DFT results

We ran vdW-DF-cx on SiO2 (P-3m1) and found that its V/N is 10 A^3/atom. Measurements on SiO2 (P3121) find a volume of 12.58 Å³/atom (diffraction).
When In3NSb2 (P3m1) is calculated with r2SCAN+D3(BJ)+SOC, the V/N is 28 A^3/atom.
When Mg4CoCu3 (P4/mmm) is calculated with SevenNet-0 (machine-learned potential), the V/N is 15 A^3/atom.
We ran r2SCAN+U+rVV10 on K2NiI2Br2 (Fmmm) and found that its V/N is 36 A^3/atom.
When ZrSe5 (Cmcm) is calculated with SCAN+rVV10, the V/N is 26 A^3/atom.
We ran r2SCAN on La2AuGa3Al4 (P-4m2) and found that its V/N is 20 A^3/atom.
We ran rev-vdW-DF2 on Mg2In2SeS4 (P-3m1) and found that its V/N is 23 A^3/atom.
When VNb2TaSi4 (Pmmm) (at 12 GPa) is calculated with PBEsol, the V/N is 14 A^3/atom.
When Lu3S4 (C2/m) is calculated with PBEsol, the V/N is 22 A^3/atom.
We ran PBEsol on Hf5PbSnB8 (P3m1) and found that its V/N is 12 A^3/atom.
When fluorite-type PtAl2 (Fm-3m) is calculated with r2SCAN, the V/N is 17 A^3/atom. In the lab, PtAl2 (Fm-3m) shows a volume of 17.20 Å³/atom (diffraction).
We ran MEAM (force field) on rock-salt TiC (-1.5% [001] uniaxial strain) and found that its V/N is 11 A^3/atom. Experimentally, unstrained TiC (Fm-3m) has a volume of 10.13 Å³/atom (diffraction).
When Cd3S2Te (P3m1) is calculated with PBEsol, the V/N is 28 A^3/atom.
When Ba2Au3Sn4As (P-4m2) is calculated with r2SCAN, the V/N is 27 A^3/atom.
We ran r2SCAN on GaSe2 (I4_1) and found that its V/N is 27 A^3/atom.
We ran r2SCAN+D3(BJ) on C10H6Cl2N4 (P-1) and found that its V/N is 11 A^3/atom.